Calculated properties

r2SCAN shifted to the HSE06 gap predicts that Na2B2S7 in C2/c has an E_onset (direct absorption, α = 1/μm) of 3.80 eV, a calculated absorption onset relative to the band gap of 0.28 eV, an E_onset (direct absorption, α = 10/μm) of 4.22 eV, an α_dir(589 nm) of 0.00 per μm and an ideal solar cell efficiency η (thickness L = 0.5 μm, direct absorption) of 0.3 %.
DFT (r2SCAN) gives hexagonal Gd2O2S in P-3m1 an electron DOS mass mde of 1.3 m0, an effective density of states at the conduction band edge at room temperature of 3.7e+19 cm^-3, an energy of the next same-spin conduction band above the lowest conduction band of 0.40 eV, a hole effective mass mp* of 1.3 m0, a hole density-of-states effective mass of 2.9 m0 and an effective valence band density of states (300 K) of 1.3e+20 cm^-3.
MACE-MPA-0 (machine-learned potential) gives orthorhombic LaTiO3 in Pnma a cell volume per atom of 12.5 Å^3/atom. As measured, it has a volume of 12.52 Å³/atom (diffraction).
DFT (r2SCAN) predicts that W₂FeB₆ in P6₃/mmc has a heat of formation of -0.24 eV atom⁻¹.
DFT (r2SCAN) predicts that Nb₂Co₃Sn₂ in R3m has a maximum local moment m_max of 1.50 μB, a Js of 0.32 T, an abs(P(EF)) of 97 % and a FM stabilisation energy against the most favourable competing order of 12 meV per magnetic atom.
r2SCAN+rVV10 predicts that amorphous Sn₀.₀₈Se₀.₉₂ (remark: a learned potential made the glass; its conductivities tend to be high) has a minimum thermal conductivity κ_min at room temperature from the Cahill model of 0.23 W/mK, a high-temperature limit of the Cahill-Pohl minimum thermal conductivity of 0.24 W/mK, a longitudinal sound speed cL of 2.03 km/s and a transverse acoustic velocity of 1.09 km/s.
DFT (r2SCAN) gives La₃Pt₂Ge₄ in C2/m an elastic constant C11 of 145 GPa, an elastic constant C12 of 66.2 GPa, an elastic constant C13 of 59.9 GPa, an elastic constant C22 of 168 GPa, an elastic constant C23 of 74.4 GPa and an elastic constant C33 of 146 GPa.
r2SCAN with HSE06 band edges gives Sr vacancy in Sr14Nb6O29 in P1 (site 1a at 0.62 0.88 0.24) (remark: The perfect crystal gains by a distortion that a defect or a carrier set off in another calculation, so it is probably unstable at 0 K, and these numbers are for the undistorted form) an emission bandwidth at room temperature for electron capture by a center of charge -1 of 0.81 eV.
HSE06 with spin–orbit coupling gives CB electrons in cesium tetrabromoaluminate in Pnma a highest power factor normalised by the relaxation time at room temperature of 2.5 ×10¹⁰ W/(m K² s), a highest power factor normalised by the relaxation time at 600 K of 6.7 ×10¹⁰ W/(m K² s) and a highest power factor normalised by the relaxation time at 900 K of 12 ×10¹⁰ W/(m K² s).
DFT-PBEsol gives Sr₂Mg₂ZnAu₃Ga₄ in Cm a heat of formation of -0.54 eV atom⁻¹.
r2SCAN+rVV10 predicts that I4/mmm In(001) on F-43m AlP(110) has a shortest distance across the interface of 2.62 angstrom and an interface dipole barrier of -0.85 eV.
DFT (r2SCAN) gives CaAgAu₂Ga₂ in P3̄m1 a principal EFG component Vzz at the Ca site of -0.51 ×10²¹ V/m², an EFG asymmetry parameter η at the Ca site of 0.00, a magnitude of e²qQ/h at the Ca site of 0.505 MHz, a frequency of the uppermost Ca NQR line of 0.108 MHz, a principal EFG component Vzz at the Ag site of 2.81 ×10²¹ V/m² and an EFG asymmetry parameter η at the Ag site of 0.00.
RPBE predicts that NdNi₂Si₂ (103) in I4/mmm has an adsorption energy of intact N₂ (RPBE) of -0.29 eV.
SevenNet-0 (machine-learned potential) predicts that BaCdOSe in P63mc has a softest optical mode frequency at q = 0 (negative if unstable) of 35.35 1/cm.
DFT (r2SCAN) gives Ca₂Nb₂SnGe in Cmcm (-1% [010] uniaxial strain) a cell volume per atom of 23.4 Å^3/atom.
DFT (r2SCAN) gives SiO2 in I-43m (remark: signs depend on the cell's orientation) an electronic contribution to the electro-optic coefficient r41 of -0.26 pm/V.
DFT (r2SCAN) predicts that Ba2Mg4Zn3Al in P-4m2 has a Js of 0.024 T and a spin polarisation at the Fermi level of 5 %.
r2SCAN+rVV10 gives LaPS₄ in P2₁/m (remark: without LO-TO splitting) a highest Γ-point phonon frequency of 611 1/cm.
DFT (r2SCAN) predicts that Sc₄CuC₂Sb in P6̄m2 has a small-sphere absorption in water over the 400–700 nm range of 17 μm²/μm³ and a small-sphere absorption in water over the 700–1350 nm range of 6.9 μm²/μm³.
PBEsol+SOC gives Fe₂Cu₄InGa in P4/mmm a density of states within about 0.2 eV of the Fermi energy of 0.857 states/eV per atom, a largest single-site spin moment (m_max) of 2.458 μB and a magnitude of the largest atomic orbital magnetic moment of 0.084 μB.
hybrid DFT (HSE06) predicts that LiPa₃O₈ in Pm3̄m has a low-frequency dielectric constant of 36.4.
r2SCAN+rVV10 predicts that ZrSe₂I₂ in C2/m has a calculated Eg^dir (with SOC) of 1.30 eV.
r2SCAN+rVV10 gives CsRb2BiCl6 in P21/c a cell volume per atom of 35.0 Å^3/atom.
DFT (r2SCAN) gives LuPdZn in P6̄2m a Pd–Zn nearest-neighbor distance of 2.62 angstrom and a Lu–Pd nearest-neighbor distance of 2.88 angstrom.